formula  symmetry  case  functional  result  lab value
C4H5NO4S  P-1  -1% biaxial strain in the (100) plane  r²SCAN+D3(BJ)  distance from hydrogen to the furthest atom in its first coordination sphere 1.092 Å; strain perpendicular to the (100) plane 1.374 %  -
As$_2$PdZr(100) surface  P4/nmm  13.5 Å thick film  DFT (r2SCAN)  mean nearest-neighbour distance 2.615 Å; z$_{max}$ − z$_{min}$ of the slab's atomic positions 12.00 Å; shortest interatomic distance 2.454 Å  -
Nb2O3  R-3  -  DFT (r2SCAN)  d$_{NN}$(Nb–O) 1.91 Å  -
O$_{14}$S$_2$Sm$_2$Te$_2$Zn  P-1  -  DFT (r2SCAN)  elastic modulus c$_{45}$ 4.5 GPa; elastic modulus c$_{46}$ -3.6 GPa; elastic modulus c$_{56}$ 9.6 GPa  -
β-Al$_{1.25}$In$_{0.25}$Ga$_{0.5}$O$_3$/β-(Al$_x$In$_{1-x}$)$_2$O$_3$ (x = 0.75) interface, coherently strained to (−201)-oriented β-Ga$_2$O$_3$  -  -  a dielectric-dependent hybrid + SOC  conduction band lineup (β-Al$_{1.5}$In$_{0.5}$O$_3$ measured from β-Al$_{1.25}$In$_{0.25}$Ga$_{0.5}$O$_3$) 0.251 eV; computed band gap of β-Al$_{1.25}$In$_{0.25}$Ga$_{0.5}$O$_3$ 5.958 eV; computed band gap of β-Al$_{1.5}$In$_{0.5}$O$_3$ 6.107 eV  -
Si3Ge11  R3m  -  AM05  computed E$_g$^dir 0.458 eV  -
K$_2$Na$_7$Sb$_3$(001) surface  I4/mmm  -  DFT (r2SCAN)  E$_{surf}$ 0.44 J/m^2  -
HgLuRbS$_3$  Cmcm  -  r²SCAN+rVV10  hole effective mass along the a axis 0.42 m₀; c-axis hole effective mass 1.6 m₀; hole effective mass along b 7.4 m₀  -
spinel ZnGa2O4  Fd-3m  gap: HSE06, wavelength: 589, thickness: 500  r²SCAN with independent particles and HSE06's gap, at long wavelengths  zero-frequency IPA refractive index n(0) 1.875; zero-frequency birefringence at the independent-particle level 0.000  refractive index = 1.936 (spinel, single crystal, at 800 nm, ellipsometry)
fluorite-type F$_2$Pb  -  -  SCAN  orientation-averaged shear modulus G 25.2 GPa; orientation-averaged Young's modulus 68.5 GPa; Poisson's ratio of a randomly oriented polycrystal 0.359; single-crystal elastic constant C11 117 GPa; single-crystal elastic constant C12 63.2 GPa; single-crystal elastic constant C13 63.2 GPa  shear modulus = 22.43 GPa (fluorite, 298 K, Hill average of single-crystal elastic constants, resonance), Young's modulus = 60.6 GPa (β), Poisson's ratio = 0.33 (β), C11 = 96.1 GPa (at room temperature), C12 = 47.2 GPa (cubic, single crystal, 300 K)
AlCu$_2$Se$_4$Sn  I-42m  -  DFT (r2SCAN)  elastic modulus c$_{11}$ 80.1 GPa; elastic modulus c$_{12}$ 52.8 GPa; elastic modulus c$_{13}$ 51.7 GPa; elastic modulus c$_{33}$ 72.0 GPa; elastic modulus c$_{44}$ 22.7 GPa  -
AgInSn$_2$(110) surface  P4/mmm  7.0 Å thick film  r²SCAN+SOC  electron work function 4.31 eV  -
ordered Ba$_{0.5}$Sr$_{0.25}$Ca$_{0.25}$  Pmmm  -  PET-MAD-S 1.6 (machine-learned potential)  minimum optical phonon frequency ω$_{min}$ at the Γ point (imaginary modes negative) 35.97 cm⁻¹  -
S$_{26}$TaTi$_6$V$_7$(0001) surface  P-3  -  DFT (r2SCAN)  adsorption energy of the undissociated H$_2$ molecule with the r²SCAN meta-GGA -0.32 eV  -
AlGe$_3$Sr$_2$Zn$_4$  P-4m2  -  DFT (r2SCAN)  lightness (L*) 75; a* value 3; CIE b* -6; C*$_{ab}$ 7  -
CaGe$_2$Mn$_2$  I4/mmm  -  DFT (r2SCAN)  normalized volume derivative of the magnetic moment, (V/M)(dM/dV) 0.56; bulk modulus 66.2 GPa  -